Q: What does HISS give for Co2ZnMg2O5 (No. 44)?
A: The magnetic moment per atom is 0.60 μB per atom.

Task: estimate the r²SCAN result for AgRh2Y5 (No. 140).
Answer: Fermi-level density of states 0.65 per eV per atom

Task: estimate the GGA-PBEsol result for Br on the B site in AlB2-type ZrB2 (substitution level 1/16).
Answer: substitution energy E_sub 8.46 eV

Task: estimate the HSE result for CrCoN2 (No. 122).
Answer: calculated bandgap 0.00 eV

Q: What does r²SCAN+rVV10 give for trigonal AgScSe2 (10-12) grown on MoSi2-type OsAl2 (110)?
A: The work of separation per unit area is 1.53 J m-2, the smallest cross-interface atomic separation is 2.57 angstrom and the dipole potential step across the interface is 0.0735 eV.

Task: estimate the PBEsol+SOC result for HfVSi2O7 (C2) (at 4.5 GPa).
Answer: magnetic moment per atom 0.27 μB per atom

Q: What does r²SCAN give for MgCa2BaSi2O8 (No. 147)?
A: The centre wavenumber of the strongest Raman band is 876 cm⁻¹, the percent area of the most intense Raman band is 42, the Raman scattering efficiency of the most intense mode is 35 ×10⁻⁹ per cm per sr, the total Raman scattering efficiency S is 83 ×10⁻⁹ per cm per sr and the directionally averaged high-frequency permittivity is 3.14.

Task: estimate the HSE result for the (10-10) Pd6Y2Sb3 surface (No. 189) (thickness t = 6.6 Å).
Answer: calculated bandgap 0.00 eV

Q: What does GGA-PBEsol give for 3R-CuCNS?
A: The calculated lowest direct bandgap is 2.394 eV.
When CuCNS (rhombohedral beta-CuCNS, R3m) is measured, the smallest direct gap is 3.84 eV (film, UV-vis absorption).

Task: estimate the r²SCAN+rVV10 with HSE06 band edges result for Rb on the Pd site in Pd3Rb2Se4 (No. 70) (Wyckoff position 8a at (0.12, 0.12, 0.12), chemical potentials most favourable to the defect).
Answer: defect formation enthalpy with the Fermi energy at midgap 2.50 eV

Task: estimate the r²SCAN+rVV10 result for Sr4N2AtBr (No. 166).
Answer: ΔE_hull 4 meV atom⁻¹, calculated density 5.36 g/cm³ and heat of formation with spin-orbit effects included -1.357 eV/atom

Q: What does r²SCAN shifted to the HSE06 gap give for ZrYO3 (No. 5)?
A: The calculated absorption onset energy minus bandgap is 0.06 eV, the direct absorption edge (α = 10 μm⁻¹) is 1.45 eV, the α at 589 nm (direct transitions only) is 14 per μm and the ideal solar conversion efficiency of a 0.5 micron thick PV cell without phonon-assisted absorption is 31.1 %.

Task: estimate the r²SCAN result for Sc3N2 (No. 166).
Answer: magnetic moment per atom 0.00 μB per atom

Task: estimate the r²SCAN result for Mg2RhPt3Si4 (P-4m2).
Answer: mean Bader atomic volume of magnesium 6.3 Å3, mean Bader atomic volume of rhodium 19.0 Å3, mean Bader atomic volume of platinum 26.8 Å3 and mean Bader atomic volume of silicon 12.0 Å3

Q: What does r²SCAN+rVV10 with HSE06 band edges give for interstitial P in In2Ba3P4 (No. 15) (in the growth environment that most promotes this defect)?
A: The defect formation enthalpy with the Fermi energy at midgap is 0.83 eV.

Task: estimate the r²SCAN+rVV10 result for La4SnTe2Se (P2/m).
Answer: shortest La–Se distance 3.12 angstrom, shortest La–Sn distance 3.15 angstrom and shortest La–Te distance 3.25 angstrom